Calculations on C14H14AgClN4O6 (C2/c) with r²SCAN+rVV10 yield a compression modulus of 24 GPa.
With r2SCAN meta-GGA, we obtain for half-Heusler NbIrGe (F-43m) (remark: signs depend on the cell's orientation) a second-harmonic generation coefficient d14 of 83.3 pm/V.
With r2SCAN meta-GGA, we obtain for a (101)-oriented film of CaY₄Pt₅ (about 10 Å thick ({510} on the underlying cubic axes), with Ni for the outermost Pt) a density of states N(E) averaged over approximately E_F ± 0.2 eV of 0.571 states/eV per atom.
With HSE06 hybrid DFT, we obtain for Sr₃Ta₂O₈ (I4₁/a) a calculated minimum direct band gap of 5.75 eV.
With GGA-PBEsol, we obtain for Ag substituting for Y in rock-salt YN (Fm-3m) (1 in 16) (remark: doubtful) a total spin moment m_s of the cell of 0.206 μ_B and a maximum spin magnetic moment on a single atom of 0.029 μ_B.
With r2SCAN meta-GGA, we obtain for In₂IrO₆ (P4₂/mnm) a shear modulus of 62.5 GPa, a Young's modulus E of 169 GPa, a Poisson's ratio ν of 0.35, a crystallographic density D_x of 7.79 g/cm^3, an inverse volume compressibility of 186 GPa and a universal anisotropy factor A_U of 2.1.
With r²SCAN+rVV10, we obtain for CdAl₄Sb₄S (R3m) (at 300 K) a percentage ratio of third-order to harmonic forces under classical thermal sampling of 18, a 4ph percentage of the scattering rate of heat-carrying modes of 21 and a wave-like tunneling share of κ_L in percent of 0.00.
With PET-OMAD-S (machine-learned potential), we obtain for V₂PdSi₂ (Immm) (remark: without LO-TO splitting) a highest phonon wavenumber at q = 0 (without LO–TO splitting) of 525 cm⁻¹.
Calculations on MgCdSi₂P₄ (I4̄) with r2SCAN meta-GGA yield a u_rms,∥c(P, 298 K) of 0.091 angstrom and a 298 K rms displacement ⟨u_⊥c²⟩^(1/2) of phosphorus atoms of 0.085 angstrom.
Calculations on Y₆CoTe₅ (C2/m) with r²SCAN+rVV10 yield a Fermi-level density of states of 0.21 per eV per atom.
With r²SCAN+rVV10, we obtain for melt-quenched amorphous Sn₀.₁Sb₀.₁₄Te₀.₇₆ (remark: a learned potential made the glass) a harmonic lattice specific heat C_V at 100 K of 0.171 kJ/(kg K), a harmonic lattice specific heat C_V at 150 K of 0.185 kJ/(kg K), a harmonic lattice specific heat C_V at 200 K of 0.190 kJ/(kg K), a harmonic lattice specific heat C_V at 250 K of 0.193 kJ/(kg K), a harmonic lattice specific heat C_V at 300 K of 0.195 kJ/(kg K) and a harmonic lattice specific heat C_V at 400 K of 0.196 kJ/(kg K).
With r2SCAN meta-GGA, we obtain for Y4SiAs2Se (I-4m2) an unscreened Drude plasma frequency ħω_p of 1.89 eV, a lowest bulk plasmon energy of 16.18 eV, a total solar absorptance of an opaque surface of 62 %, a VLT (10 nm film) of 42 %, a width of the photon-energy range with hyperbolic dispersion of 0.00 eV and an average interband ε₂ between 800 and 2500 nm of 14.
With r²SCAN+SOC, we obtain for Sr₂BN₂Br (R3̄m) a valence-band spin-splitting energy of 0.00 meV, a valence-band spin-splitting coefficient α of 0.00 eV Å, a conduction band spin-splitting energy of 0.00 meV and a spin-splitting coefficient α_CB of 0.00 eV Å.
With r²SCAN with HSE06 band edges, we obtain for carbon replacing phosphorus (C_P) in Ca₃Si₈P₁₄ (P2₁/c) (site 4e at 0.42 0.68 0.72, in the growth that favours it most) a formation energy (E_F = E_g/2) of 1.30 eV.
With r2SCAN meta-GGA, we obtain for LaIr₆Si₄ (P6̄m2) a shortest Ir–Si bond length of 2.42 angstrom and a shortest La–Si bond length of 3.11 angstrom.
Calculations on W₂TiMoTe₈ (P3m1) (-0.8% uniaxial strain along [1-100]) with rev-vdW-DF2 yield a calculated energy band gap of 0.0 eV.
With r²SCAN+rVV10, we obtain for CsYCdS3 (Cmcm) a m_e* of 0.73 m_e.
With PET-OMat-S (machine-learned potential), we obtain for Ca2Cd3Cu2 (C2/m) a compression modulus of 47 GPa.
Calculations on ScCu₄ZnAl₂ (P4/mmm) with SG4 yield a density of states N(E) averaged over approximately E_F ± 0.2 eV of 0.387 states/eV per atom.
Calculations on L12 Ni3Co (Pm-3m) (+2.4% biaxial strain in the (001) plane, other dimensions held) with GGA-PBEsol (remark: without LO-TO splitting) yield a highest phonon wavenumber at q = 0 (without LO–TO splitting) of 262 cm⁻¹.
Calculations on Sn₂CdO₃ (P2₁/m) with B3PW91 (remark: doubtful) yield a calculated min. direct gap of 1.151 eV.
Calculations on RuPdPt2 (P4/mmm) with r2SCAN meta-GGA yield a maximum ρλ over the transport axes of 8.40 ×10⁻¹⁶ Ω m².
Calculations on C₁₀H₂₀O₇ (P1̄) with r²SCAN+rVV10 yield a formation enthalpy of -0.5 eV/atom.
With HSE06 hybrid DFT, we obtain for a (001)-oriented film of PtPd₈Sn₂ (about 12 Å thick (on the ordered crystal's own axes), with Cu for the outermost Pd) a workfunction of 4.3 eV.
Calculations on CoNiZnSn (F4̄3m) with r2SCAN meta-GGA yield a shortest Co–Sn bond length of 2.60 angstrom, a shortest Co–Zn bond length of 2.60 angstrom and a shortest Ni–Zn bond length of 2.60 angstrom.
Calculations on lithium replacing strontium (Li_Sr) in Sr₃InRhO₆ (R3̄c) with r²SCAN with HSE06 band edges (remark: further charges may be stable) yield a trap level E_t − E_v (0/-1) of 0.84 eV and a trap depth E_c − E_t (0/-1) of 2.48 eV.
Calculations on C₅H₁₁NO₅S (P1̄) with r²SCAN+rVV10 shifted to the HSE06 gap yield a direct-transition absorption onset at α = 1 × 10⁴ cm⁻¹ of 7.25 eV, a calculated blueshift of the absorption onset from the bandgap of 0.31 eV, a direct-transition absorption onset at α = 10 × 10⁴ cm⁻¹ of 8.79 eV, a linear absorption coefficient (direct transitions, 589 nm) of 0.00 per μm and a theoretical maximum power conversion efficiency of a 0.5 μm thick solar cell from direct absorption of 0.0 %.
With r2SCAN meta-GGA, we obtain for Sr2Ir3PtSn4 (P-4m2) a maximum ρλ over the transport axes of 45.6 ×10⁻¹⁶ Ω m².
Calculations on CeHf₇O₁₆ (P1) with r2SCAN meta-GGA yield a VB1–VB2 splitting of 0.07 eV.
Calculations on HfTiAsP (P3̄m1) with r2SCAN meta-GGA yield a Fermi-level density of states of 0.29 per eV per atom.
With r2SCAN meta-GGA, we obtain for hilgardite-1A (Ca2B5O9Cl·H2O) (P1) a volume of 10 Å³/atom. In experiments on Ca2B5O9Cl·H2O (P1), the volume is 10.24 Å³/atom (297 K, diffraction).
Calculations on interstitial Li in cubic Ag2O (Pn-3m) with r²SCAN with HSE06 band edges yield a trap level E_t − E_v (+1/0) of 0.99 eV and a trap depth E_c − E_t (+1/0) of 0.15 eV.